Simulation summary

| Formula | Space group | System | Theory | Remark | Result | measured |
|---|---|---|---|---|---|---|
| Cs2SiP2 | Ibam | - | r²SCAN+rVV10 and r²SCAN | - | Fröhlich polaron constant α of conduction electrons 1.87; electron polaron binding energy 43 meV; electron polaron effective mass 1.1 mₑ; Fröhlich electron-phonon coupling parameter for holes 2.14; stabilisation energy of the hole polaron 47 meV; hole-polaron mass m_pol 1.2 mₑ | - |
| Sc₆Mg₅Zn intermetallic | Cmmm, orthorhombic | - | r2SCAN meta-GGA | - | elastic tensor component C44 61.1 GPa; elastic tensor component C55 60.6 GPa; elastic tensor component C66 13.5 GPa | - |
| La₄O₄Se₃ | Amm2, orthorhombic | - | r2SCAN meta-GGA | - | phonon free energy at 50 K 39 meV per atom; phonon free energy at 100 K 35 meV per atom; phonon free energy at 200 K 18 meV per atom; phonon free energy at 298 K -9 meV per atom; phonon free energy at 600 K -133 meV per atom; phonon free energy at 1000 K -357 meV per atom | - |
| Zr₄Si₂CN | P-3m1, trigonal | (0001)-plane biaxial strain: -1.5% | DFT (PBEsol) | - | average DOS within approximately ±0.2 eV of the Fermi level 0.338 states/eV per atom; strain energy 5.929 meV per atom; avg. in-plane stress (+ = tension) -4.214 GPa | - |
| Na3B3O5(OH)2 | Pnma | - | r2SCAN meta-GGA | - | rms displacement of Na along the a axis at 298 K 0.108 angstrom; root mean square displacement (RMSD) of Na along the crystallographic b axis at 298 K 0.113 angstrom; 298 K rms displacement ⟨u_c²⟩^(1/2) of sodium atoms 0.122 angstrom; rms displacement of H along the a axis at 298 K 0.158 angstrom; root mean square displacement (RMSD) of H along the crystallographic b axis at 298 K 0.154 angstrom; 298 K rms displacement ⟨u_c²⟩^(1/2) of hydrogen atoms 0.127 angstrom | - |
| strontium iridium boride (SrIr₄B₄) | P4₂/n, tetragonal | (130) facet, terminated by B over B and Ir | r2SCAN meta-GGA | - | outward displacement of the outermost B atoms relative to the slab centre -0.28 angstrom | - |
| manganese aluminum chromium selenide (MnAlCr₂Se₆) | R3, rhombohedral | - | r2SCAN meta-GGA | without LO-TO splitting | highest phonon wavenumber at q = 0 (without LO–TO splitting) 274 cm⁻¹ | - |
| MoO3 | Pmc21 | - | HSE06 hybrid DFT | - | calculated energy gap 3.09 eV | MoO3 (Pnma): band gap 2.8 eV (powder, diffuse reflectance) |
| glassy HfO₂-doped ZnO (21 mol% HfO₂) | - | - | r2SCAN meta-GGA | a learned potential made the glass | static dielectric constant ε0 14.838 | - |
| ruthenium vanadium oxide (Ru₂VO₆) | Cmmm, orthorhombic | - | HSE06 hybrid DFT | - | average DOS within approximately ±0.4 eV of the Fermi level 0.229 states/eV per atom | - |
| Y₄Rh₂Pt intermetallic | R-3m, rhombohedral | - | r2SCAN meta-GGA | metallic, and in good metals electrons carry most of the heat | Pugh ratio (K/G) 2.51; speed of sound (longitudinal) 4.25 km s⁻¹; transverse sound velocity 2.17 km s⁻¹; vm 2.43 km s⁻¹; Debye temperature (ΘD) 255 K; minimum lattice thermal conductivity 0.59 W m⁻¹ K⁻¹ | - |
| Mo₃ZrB₂C₂ | Amm2, orthorhombic | - | r2SCAN meta-GGA | - | reflectance at 450 nm 49 %; reflectance at 550 nm 52 %; reflectance at 633 nm 53 %; reflectance at 650 nm 53 % | - |
| K₂Co(CO₃)₂·4H₂O(10-2) | P2₁/c, monoclinic | terminated by H over K | r²SCAN+U+rVV10 | - | atom-projected moment m of the Co atoms closest to the surface 2.62 Bohr magnetons | - |
| copper magnesium scandium telluride (CuMgScTe₃) | P2₁/m, monoclinic | - | r²SCAN+rVV10 | - | me* (DOS) 0.91 mₑ; electron effective density of states (Nc) at 300 K 2.2e+19 per cm³; energy offset of the second conduction band from the first 0.25 eV; hole effective mass mh* 0.50 mₑ; effective hole mass for density of states calculations 2.1 mₑ; effective density of states in the valence band at 300 K 7.9e+19 per cm³ | - |
| iron aluminum oxide (FeAlO₃) | R-3, rhombohedral | temperature: 300 | Boltzmann equation in the hybrid HSE06 | - | mean ratio of phonon linewidth to phonon frequency at 300 K from the Boltzmann equation with HSE06 force constants 1.33 %; proportion of lattice thermal conductivity due to interband phonon tunnelling at 300 K (Boltzmann transport, HSE06) 3.11 % | - |
| BeCdSi2P4 | I-4 | (100) surface | r2SCAN meta-GGA | - | surface ionization energy 5.27 eV | - |